{"compound": "MgPTe₃", "space_group": "No. 12", "method": "HSE06+SOC", "undoped conductivity over relaxation time (900 K) [×10¹⁸ per Ω m s]": 0.0015}
{"compound": "LuCoH₃ (100)", "space_group": "No. 63", "system": "5.3 Å thick", "method": "HSE06 hybrid DFT", "remark": "doubtful: it includes the strain energy of another functional's geometry", "surface energy [J/m2]": 0.97}
{"compound": "Ca₆Cu₂Zn", "space_group": "No. 71", "method": "r2SCAN meta-GGA", "mean Bader charge (Cu) [e]": -1.84, "mean Bader charge (Zn) [e]": -2.31}
{"compound": "Y6AsSe5", "space_group": "C2/m", "method": "r2SCAN meta-GGA", "wavelength (dip in reflectance) [nm]": 450, "reflectance (dip in reflectance) [%]": 8}
{"compound": "CsScP2Se2S5", "space_group": "C2", "method": "r2SCAN+rVV10", "energy above hull [meV/atom]": 6, "cohesive energy [eV/atom]": 3.94, "density [g/cm³]": 3.15}
{"compound": "InAs₁₋ₓPₓ (x = 0.5)/AlₓGa₁₋ₓSb (x = 0.0625) interface on a (001) Al₀.₀₆₂₅Ga₀.₉₃₇₅Sb substrate", "method": "HSE06+SOC", "electron barrier from the first layer into the second [eV]": 0.670, "hole barrier from the first layer into the second [eV]": -0.636, "calculated first layer's gap [eV]": 0.603, "calculated second layer's gap [eV]": 0.637}
{"compound": "Rb₃TeF₈", "space_group": "No. 121", "method": "r2SCAN shifted to the HSE06 gap", "refractive index at long wavelengths": 1.69, "electronic permittivity": 2.84, "refractive index at 589 nm": 1.36, "birefringence at long wavelengths": 0.101, "birefringence at 589 nm": 0.134, "onset of direct absorption at 1 per μm [eV]": 1.50}
{"compound": "C16H12O4Sn", "space_group": "P-421c", "method": "r2SCAN+rVV10", "mean Bader basin volume (Sn) [Å³]": 18.9, "mean Bader basin volume (H) [Å³]": 6.2, "mean Bader basin volume (C) [Å³]": 12.3, "mean Bader basin volume (O) [Å³]": 15.2}
{"compound": "Zn₂PN₃", "space_group": "No. 36", "system": "As replacing N (next to 1 P), 1 out of 18", "method": "r2SCAN meta-GGA", "calculated widest gap near the Fermi level [eV]": 2.194, "calculated gap between filled and empty levels [eV]": 2.194, "measured": "undoped Zn2PN3 (Cmc21): band gap = 3.8 eV (powder, 295 K, diffuse reflectance)"}
{"compound": "Y₃N₂", "space_group": "No. 62", "method": "r2SCAN, for the best-conducting or the mean polarisation", "remark": "above a zero of ε1 at 2.22 eV that is too damped to count", "energy of the lowest plasmon for the best-conducting or the mean polarisation [eV]": 12.42}
{"compound": "Nd₂TeS₂", "space_group": "No. 164", "method": "r2SCAN+rVV10", "electron mass (in the ab plane) [m_e]": 0.48, "electron mass (along c) [m_e]": 0.81}
{"compound": "GaAl₂Sb₃", "space_group": "No. 156", "system": "8 GPa", "method": "r2SCAN meta-GGA", "volume [Å³/atom]": 26.2}